DFT results

crystal & symmetry & system & theory & remark & result & experiment \\
\hline
triclinic Bi$_{2}$OF$_{4}$ & P-1, #2 & - & r2SCAN+rVV10 & - & ΔH$_{f}$ -2.36 eV per atom & - \\
hexagonal antiperovskite Ba$_{3}$SbN & - & vacancy on the antimony sublattice (V$_{Sb}$) & r2SCAN+rVV10 with HSE06 band edges & further charges may be stable & (2+/+) double donor level above the valence band 0.53 eV; (2+/+) double donor level below the conduction band 0.91 eV; donor ionization energy (+/0) 0.01 eV & - \\
tetragonal ordered Mg$_{0.5}$Zn$_{0.5}$La(110) slab & P4/mmm, #123 & 10.7 Å film & HISS & - & work function 2.81 eV & - \\
monoclinic Ag$_{3}$CuRh & Cm, #8 & - & r2SCAN & - & mean density of states in a window of roughly ±0.4 eV centred on E$_{F}$ 0.547 states/eV per atom; Γ-point frequency of the computational cell's topmost phonon branch 195.0 cm^-1; excess enthalpy over a mechanical mixture of I4/m RhCu$_{4}$ and I4/m RhAg$_{4}$ 62.99 meV per atom & - \\
SbPS & P1 & - & r2SCAN+rVV10 & - & m$_{e}$* 0.38 m0 & - \\
Ag2GeP2 & I-42d & - & HSE06 + spin-orbit coupling & - & carrier concentration n = p in the undoped material at 300 K 9.4e+16 cm⁻³; carrier concentration n = p in the undoped material at 600 K 1.5e+18 cm⁻³; carrier concentration n = p in the undoped material at 900 K 5e+18 cm⁻³ & - \\
Cr(100) on top of In$_{4}$Se$_{3}$(010) & - & - & r2SCAN+rVV10 & - & shortest nearest-neighbour distance across the interface 2.48 Å; interface dipole Δ -0.864 eV & - \\
tetragonal CuIr$_{2}$Ru & P4/mmm, #123 & - & r2SCAN & - & ruthenium electric field gradient (V$_{zz}$) -2.90 ×10²¹ V/m²; EFG asymmetry parameter η at the Ru site 0.00; unsigned quadrupole coupling constant (QCC) of Ru 32.3 MHz; position of the highest-frequency peak in the ruthenium NQR spectrum 9.68 MHz; copper electric field gradient (V$_{zz}$) 0.81 ×10²¹ V/m²; EFG asymmetry parameter η at the Cu site 0.00 & - \\
triclinic C$_{11}$H$_{8}$BrNO$_{3}$ & P-1, #2 & - & r2SCAN+rVV10 & - & K$_{0}$ 14 GPa & - \\
cubic IrNaK$_{2}$H$_{6}$ & Fm-3m, #225 & - & LDA & - & speed of sound (longitudinal, polycrystalline) 4.077 km/s; v$_{t}$ (polycrystal) 2.393 km/s; Θ$_{D}$ (elastic) 343.9 K & - \\
γ-trisilicon tetranitride & Fd-3m, #227 & +3% biaxial strain in the (111) plane, other dimensions held & DD-RSH-CAM & - & calculated electronic band gap 4.69 eV & unstrained Si3N4 (Fd-3m): band gap 5.05 eV \\
orthorhombic MoPt$_{3}$Se$_{6}$Te$_{2}$ & Pmm2, #25 & on the lattice of W3MoSe6Te2 & LDA & - & calculated electronic band gap 0.00 eV & - \\
CaSn2S3 & P-3m1 & at 1.5 GPa & PBEsol & - & strong-absorption onset (α = 10 μm⁻¹) 1.744 eV; reflectance (589 nm) 42.07 %; index of refraction n for 589 nm light 4.521; k (589 nm) 0.857; index of refraction n for 193 nm light 1.082; k (193 nm) 1.979 & - \\
rhombohedral Hg$_{6}$BeTe$_{7}$ & R3, #146 & - & PBEsol & - & V/N 32.3 Å3/atom & - \\
Mg$_{2}$Si(110) on top of AlSb(110) & - & - & r2SCAN+rVV10 & - & separation work 1.62 J/m^2; shortest nearest-neighbour distance across the interface 2.49 Å; interface dipole Δ -0.64 eV & - \\
trigonal In$_{7}$ZnAg$_{4}$ & P-3m1, #164 & - & r2SCAN & - & ρλ product along the least favorable axis 16.5 ×10⁻¹⁶ Ω m² & - \\